## Pnna GeAsSe(001) on P42/nmc HfO2(001)
r2SCAN+rVV10 with HSE06 band edges results
valence-band edge of GeAsSe above that of HfO2: 2.19 eV
conduction-band edge of GeAsSe above that of HfO2: -1.84 eV

## C16H8N2 [P-1]
r2SCAN+rVV10 results
Vzz at the N nucleus: -8.25 ×10²¹ V/m²
ηQ(N): 0.10
absolute value of eQV_zz/h at the nitrogen nucleus: 4.08 MHz
highest-frequency N NQR line: 3.16 MHz

## In6GaN2As5 [#160], Ga_{i}^{×}, calculated in a cell of 42 atoms
DFT-HSE06 results
density of states within about 0.4 eV of the Fermi energy: 0.077 states/eV per atom

## bixbyite indium(III) oxide, F_{O}–v_{O} pair
DFT-HSE06 results
association energy (positive = bound) for Fermi level at the host's own trapped hole's level: -0.66 eV
association energy (positive = bound) for Fermi energy at mid-gap: -0.66 eV
association energy (positive = bound) for Fermi energy at the conduction band edge: 0.04 eV
association energy (positive = bound) for neutral pair from neutral constituents: 0.04 eV

## orthorhombic-I ZrO2 [Pbca]
GW (G0W0@r2SCAN) results
computed direct band gap: 5.87 eV
Z(VBM): 0.76
QP renormalization factor Z_CBM: 0.81
computed Eg (with SOC): 5.71 eV
computed min. direct gap (incl. SOC): 5.87 eV
observed: ZrO2 (P21/c): band gap = 5.5 eV; ZrO2 (monoclinic, P21/c): smallest direct gap = 5.3 eV (electron energy loss spectroscopy)

## VMoN2 [P-3m1]
DFT-PBEsol results
phonon-limited basal-plane resistivity at 300 K: 15.24 uOhm cm
c-axis ρe-ph at 300 K: 20.23 uOhm cm
electron-phonon interaction constant lambda: 0.656
electronic mean free path ℓ at 300 K: 4.617 nm

## Te-Se-Ge glass (14 at.% Se and 8 at.% Ge, balance Te)
r2SCAN+rVV10 results
remark: a learned potential made the glass
volumetric mass density: 5.51 g/cm3

## ZnTe(110) contacted by PtIn2
DFT-r2SCAN results
areal energy density of the interface: 0.96 J/m^2